DFT results

According to HSE12s, the orthorhombic Cu7Ag3 (110) surface (Pmmm) (8.1 Å thick film) (remark: doubtful: it includes the strain energy of another functional's geometry) has a surface energy of 1.05 J/m².
At the DFT (r2SCAN) level, chalcopyrite cadmium silicon arsenide shows a nearest neighbours (Si–As) of 2.37 Å and a nearest neighbours (Cd–As) of 2.65 Å.
According to DFT (r2SCAN), monoclinic Al2MoTi2 (C2/m) has a mean interband ε2 from 800 to 2500 nm of 50.
According to r2SCAN+U, the (001) surface of BiMnGaO5 (Pbam) (ending in half a plane of Bi2O2 over MnO2, from the bulk band edges) has a surface electron affinity of 3.52 eV.
According to DFT (r2SCAN), monoclinic Sn2In4Mg3 (C2/c) has a mean Bader basin volume (Mg) of 8.3 Å³, a mean Bader basin volume (In) of 31.3 Å³ and a mean Bader basin volume (Sn) of 34.8 Å³.
According to LAK, orthorhombic NiPtIrTi (Pmmm) (remark: doubtful: it includes the strain energy of another functional's geometry) has an energy of formation of -0.72 eV per atom.
At the DFT (r2SCAN) level, orthorhombic Ag2Mg9Ba3 (Immm) shows a mean Bader charge (Ba) of 1.05 e, a mean Bader charge (Mg) of 0.27 e and a mean Bader charge (Ag) of -2.80 e.
According to r2SCAN+rVV10 and r2SCAN, BiScTe3 (R3m) has an elastic constant (C11) of 72.0 GPa, an elastic constant (C12) of 20.3 GPa, an elastic constant (C13) of 16.5 GPa, an elastic constant (C33) of 43.6 GPa, an elastic constant (C44) of 18.2 GPa and an elastic constant (C14) of -7.2 GPa.
At the DFT (r2SCAN) level, orthorhombic gadolinium cuprate (Cmce) (evaluated at temperature T = 600 K) shows a lattice thermal conductivity (a) of 2.4 W/(m K), a lattice thermal conductivity (b) of 3.6 W/(m K) and a lattice thermal conductivity (c) of 4.1 W/(m K).
According to r2SCAN+rVV10 with HSE06 band edges, Fm-3m Pd(110) on F-43m ZnS(110) (remark: this method failed a lab check: a barrier's change between two metals on one substrate) has an electron barrier of 1.59 eV and a hole barrier of 1.82 eV. In the lab, Pd on ZnS shows a Schottky barrier for electrons of 1.87 eV (300 K).
At the r2SCAN+rVV10 level, monoclinic AuBiSrSe3 (P2_1/m) shows a band centre from the Fermi level (filled shells, Se 4p) of -2.84 eV.
At the hybrid DFT (HSE06) level, orthorhombic AuRbS (Cmcm) shows a calculated least direct gap of 3.15 eV, a calculated band gap with spin-orbit coupling of 2.73 eV and a calculated least direct gap with spin-orbit coupling of 3.00 eV.
At the r2SCAN+U level, orthorhombic Mn2O3F (Amm2) shows a hole mass (along c) of 0.86 m_e, a hole mass (along a) of 1.4 m_e and a hole mass (along b) of 1.6 m_e.
According to DFT (r2SCAN), orthorhombic PrSi2P6 (Cmc2_1) (remark: 4f levels left out) has an energy above hull of 0.0 meV/atom and a density of 3.41 g/cm³.
According to DFT (r2SCAN), monoclinic MnMgAc2S6 (P2_1/c) has an energy above hull of 52 meV/atom, a cohesive energy of 4.78 eV/atom, a density of 5.43 g/cm³ and a formation energy with spin-orbit coupling of -1.809 eV/atom.
According to r2SCAN+U, rhombohedral Cr3Zn3O8 (R-3m) has a bulk modulus of 192 GPa.
At the r2SCAN + spin-orbit coupling level, hole carriers in rock salt cesium hydride (Fm-3m) shows a Seebeck coefficient at 900 K (doping 1e+18 per cm³) of 729 μV/K, a Seebeck coefficient at 900 K (doping 1e+19 per cm³) of 531 μV/K, a Seebeck coefficient at 900 K (doping 1e+20 per cm³) of 335 μV/K and a Seebeck coefficient at 900 K (doping 1e+21 per cm³) of 158 μV/K.
At the r2SCAN+U level, trigonal FeMgTeO6 (P312) shows a hole mass (in the ab plane) of 8.0 m_e and a hole mass (along c) of 14 m_e.
At the hybrid DFT (HSE06) level, scheelite-type rubidium periodate shows a volume of 19.8 Å³ per atom. As measured, it has a volume of 19.04 Å³/atom (diffraction).
At the rVV10 level, trigonal VMoS3Te (P3m1) shows a volume of 20.1 Å³ per atom.
According to DFT (r2SCAN), Sr2Pd5Si3 (Ibam) has a width of hyperbolic range of 0.00 eV and a mean interband ε2 from 800 to 2500 nm of 44.
At the DFT (r2SCAN) level, trigonal Ga3Mg4 (P-3) shows a states at the Fermi level per eV per atom of its element (Ga 4s) of 0.066 and a states at the Fermi level per eV per atom of its element (Ga 4p) of 0.42.
At the r2SCAN+U level, K3MgPu2O9 (Cm) shows an energy above hull of 77 meV/atom and a density of 6.04 g/cm³.
At the r2SCAN+rVV10 level, orthorhombic In3PS3 (Pmn2_1) shows a bulk over shear modulus of 2.21, a longitudinal sound speed of 3.51 km/s, a transverse sound speed of 1.86 km/s, a mean sound speed of 2.08 km/s, a Debye temperature of 209 K and a minimum lattice thermal conductivity of 0.46 W/(m K).